Computed values

Compound; Symmetry; Method; Result; experimental value
Ba3Sc2TeO9; P63mc; r²SCAN; "high-frequency relative permittivity 3.97; ε_ionic 19.5; optical refractive index 1.99; birefringence 0.012; electronic zero-frequency reflectivity R(0) 0.110; electronic dipole polarizability 26.0 Å³ per formula unit"; -
TiF4; P-1; HSE06; "high-frequency relative permittivity 2.32; optical refractive index 1.52; birefringence 0.104; electronic zero-frequency reflectivity R(0) 0.043; electronic dipole polarizability 4.67 Å³ per formula unit"; -
RuBi4I2; I4/m, No. 87; r²SCAN and r²SCAN+rVV10; "high-frequency relative permittivity 11.4; ε_ionic 7.83; optical refractive index 3.38; birefringence 0.008; electronic zero-frequency reflectivity R(0) 0.296; electronic dipole polarizability 44.5 Å³ per formula unit"; -
LaCu2O4; I4_1/a, No. 88; HSE06; "high-frequency relative permittivity 5.83; optical refractive index 2.41; birefringence 0.371; electronic zero-frequency reflectivity R(0) 0.172; electronic dipole polarizability 12.4 Å³ per formula unit"; -
RbLi2Ga2(BO3)3; P2/c, No. 13; r²SCAN; "high-frequency relative permittivity 2.64; ε_ionic 3.99; optical refractive index 1.62; birefringence 0.101; electronic zero-frequency reflectivity R(0) 0.057; electronic dipole polarizability 16.7 Å³ per formula unit"; -
NaGaO2; Pna21; HSE06; "high-frequency relative permittivity 2.76; optical refractive index 1.66; birefringence 0.017; electronic zero-frequency reflectivity R(0) 0.062; electronic dipole polarizability 4.62 Å³ per formula unit"; -
CaYCuSe2S; Cmcm, No. 63; HSE06; "high-frequency relative permittivity 6.53; optical refractive index 2.56; birefringence 0.100; electronic zero-frequency reflectivity R(0) 0.191; electronic dipole polarizability 20.5 Å³ per formula unit"; -
NiRh2F12; P-1, No. 2; r²SCAN+U+rVV10 and HSE06; "high-frequency relative permittivity 3.22; ε_ionic 1.72; optical refractive index 1.79; birefringence 0.034; electronic zero-frequency reflectivity R(0) 0.081; electronic dipole polarizability 18.4 Å³ per formula unit"; -
rhombohedral EuOF; -; HSE06; "high-frequency relative permittivity 3.32; optical refractive index 1.82; birefringence 0.062; electronic zero-frequency reflectivity R(0) 0.085; electronic dipole polarizability 4.39 Å³ per formula unit"; -
SrGeV2O8; C2/c, No. 15; HSE06; "high-frequency relative permittivity 3.45; optical refractive index 1.86; birefringence 0.074; electronic zero-frequency reflectivity R(0) 0.090; electronic dipole polarizability 17.7 Å³ per formula unit"; -
w-BN; P6_3mc, No. 186; r²SCAN; "high-frequency relative permittivity 4.46; ε_ionic 2.40; optical refractive index 2.11; birefringence 0.037; electronic zero-frequency reflectivity R(0) 0.128; electronic dipole polarizability 1.51 Å³ per formula unit"; "BN (cubic): electronic permittivity 4.5 (polycrystal, 298 K, hot-pressed compact of crystallites, infrared reflectivity oscillator analysis); BN (cubic, F-43m): refractive index 2.12; BN (hexagonal layered (hBN), P63/mmc): size of the birefringence 0.9 (single crystal, at 250 nm, optically negative, imaging spectroscopic ellipsometry)"
Y2V2O7; P-1; HSE06; "high-frequency relative permittivity 4.41; optical refractive index 2.10; birefringence 0.521; electronic zero-frequency reflectivity R(0) 0.126; electronic dipole polarizability 20.3 Å³ per formula unit"; -
Sr3HfTi2O9; P-3m1, No. 164; HSE06; "high-frequency relative permittivity 4.60; optical refractive index 2.14; birefringence 0.003; electronic zero-frequency reflectivity R(0) 0.132; electronic dipole polarizability 24.6 Å³ per formula unit"; -
K2CoCr4O14·2H2O; P-1, No. 2; HSE06; "high-frequency relative permittivity 3.00; optical refractive index 1.73; birefringence 0.190; electronic zero-frequency reflectivity R(0) 0.072; electronic dipole polarizability 34.6 Å³ per formula unit"; -
KBe2(BO3)F2; R32, No. 155; HSE06; "high-frequency relative permittivity 2.11; optical refractive index 1.45; birefringence 0.082; electronic zero-frequency reflectivity R(0) 0.034; electronic dipole polarizability 6.77 Å³ per formula unit"; refractive index 1.4044 (at 400 nm, along c), size of the birefringence 0.08 (single crystal, at 200 nm)
Rb2Li2SiO4; P-1; r²SCAN; "high-frequency relative permittivity 2.62; ε_ionic 5.55; optical refractive index 1.62; birefringence 0.021; electronic zero-frequency reflectivity R(0) 0.056; electronic dipole polarizability 10.7 Å³ per formula unit"; -